Crystal & Space group & Functional & Remark & Result & experimental value \\
\hline
orthorhombic K2MnPo2 & Ibam & r2SCAN+rVV10 & - & EFG Vzz (K) -0.52 ×10²¹ V/m²; asymmetry parameter of the electric field gradient at K 0.08; K quadrupolar coupling constant CQ (absolute value) 0.753 MHz; highest K NQR frequency 0.377 MHz; EFG Vzz (Mn) -0.60 ×10²¹ V/m²; asymmetry parameter of the electric field gradient at Mn 0.84 & - \\
Gd2Fe12P7 & Pm & r²SCAN & - & elastic constant C46 -2.3 GPa & - \\
tetragonal Cs2EuO12P4 & I-4 & r²SCAN & - & E_above_hull 18 meV atom⁻¹; atomisation energy per atom 5.26 eV/atom; density 3.78 g/cm³ & - \\
KAgBr6 & P-1 & r2SCAN+rVV10 shifted to the HSE06 gap & - & calculated onset energy in excess of the band gap Eg 0.08 eV; energy at which direct absorption first reaches 10 per micrometre 2.59 eV; direct absorption coefficient at 589 nm 1.0 per μm; ideal solar cell efficiency for a 0.5 μm thick absorber with direct absorption only 19.2 % & - \\
orthorhombic CuMg14O16V & Pmmm & r2SCAN+U & - & orbital-resolved DOS at EF for Cu 3d (eV⁻¹ per Cu atom) 0.43; orbital-resolved DOS at EF for V 3d (eV⁻¹ per V atom) 0.88; orbital-resolved DOS at EF for O 2p (eV⁻¹ per O atom) 0.017 & - \\
monoclinic NbTa & P2_1/m & r²SCAN & - & NN Ta–Nb separation 2.83 angstrom & - \\
rhombohedral Al4C5Zr2 & R-3m & r²SCAN & - & cell volume per atom 12 A^3/atom & Al4C5Zr2 (R3m): volume = 11.86 Å³/atom (diffraction) \\
tetragonal BiCa4ClS2 & I4/mmm & WC & - & lowest optical-branch frequency at the BZ center (negative for an imaginary mode) 60.74 cm^-1 & - \\
tetragonal BeP2Sn & I-42d & HSE06+D3 & - & formation energy per atom -0.3 eV/atom & - \\
orthorhombic Nd4O4Se3 & Amm2 & r²SCAN & - & me*[100] 0.095 m₀; effective electron mass in the b direction 1.8 m₀; electron m* (∥ c) 3.6 m₀ & - \\
tetragonal FFr2H & I4_1/amd & r2SCAN+rVV10 & - & NN Fr–F separation 3.02 angstrom; NN Fr–H separation 3.11 angstrom & - \\
a-As50Se32In10Ge8 & - & r2SCAN+rVV10 & a learned potential made the glass; its conductivities tend to be high & minimum thermal conductivity at 300 K (Cahill-Pohl model) 0.35 W/m-K; κ_min (Cahill-Pohl, high-T limit) 0.36 W/m-K; speed of sound (longitudinal) 2.76 km s⁻¹; transverse speed of sound 1.51 km s⁻¹ & - \\